Measurements on NbN (P63/mmc) at ambient pressure find a volume of 10.55 Å³/atom (diffraction). According to PBEsol, δ′-NbN (P6$_{3}$/mmc) (at 4 gigapascals) has a V/N of 10 Å^3/atom.